{"compound": "Sn3Ge3Si10", "space_group": "Cm, monoclinic", "method": "HSE", "computed widest gap near the Fermi level [eV]": 0.572, "computed gap between filled and empty levels [eV]": 0.572}
{"compound": "B3 lithium chloride", "system": "neutral Li monovacancy, 54-atom cell", "method": "r²SCAN", "computed widest gap near the Fermi level [eV]": 6.491, "computed gap between filled and empty levels [eV]": 0.000, "measured": "undoped LiCl (NaCl structure, Fm-3m): band gap 9.5 eV (approximate value)"}
{"compound": "ZrSSe", "space_group": "P6_3mc, hexagonal", "method": "HSE06+D3(BJ)", "computed widest gap near the Fermi level [eV]": 1.422, "computed gap between filled and empty levels [eV]": 1.422, "measured": "ZrSSe (alloy, P-3m1): band gap 1.32 eV (optical absorption)"}
{"compound": "sodium manganese trichloride", "space_group": "R-3, rhombohedral", "method": "HLE17", "computed widest gap near the Fermi level [eV]": 3.784, "computed gap between filled and empty levels [eV]": 3.784}
{"compound": "BaZnTe2O7", "space_group": "Ama2", "system": "Sb substituting for Te (6-fold site), 1 in 8", "method": "HSE", "remark": "doubtful: the moment doesn't fit the electron count, so bands are partly filled on this k-mesh", "computed widest gap near the Fermi level [eV]": 3.361, "computed gap between filled and empty levels [eV]": 0.000, "net spin moment of the cell [μB]": 0.500, "largest spin moment on one atom [μB]": 0.075}
{"compound": "stannite-type ZnCu2SiTe4", "system": "Si-site Nb, 1 in 4", "method": "HSE", "computed widest gap near the Fermi level [eV]": 0.804, "computed gap between filled and empty levels [eV]": 0.804, "net spin moment of the cell [μB]": 1, "largest spin moment on one atom [μB]": 0.844, "measured": "undoped ZnCu2SiTe4 (tetragonal, I-42m): band gap 1.47 eV"}
{"compound": "intermetallic OsGa2", "space_group": "Fddd, orthorhombic", "method": "HSE", "computed widest gap near the Fermi level [eV]": 1.285, "computed gap between filled and empty levels [eV]": 1.285}
{"compound": "cesium hexabromouranate(IV)", "space_group": "Fm-3m, cubic", "system": "U-site Ta, 1 in 4", "method": "r²SCAN", "computed widest gap near the Fermi level [eV]": 1.876, "computed gap between filled and empty levels [eV]": 0.000}
{"compound": "PoSbI", "space_group": "C2/m, monoclinic", "method": "r2SCAN+D4", "computed widest gap near the Fermi level [eV]": 0.672, "computed gap between filled and empty levels [eV]": 0.672}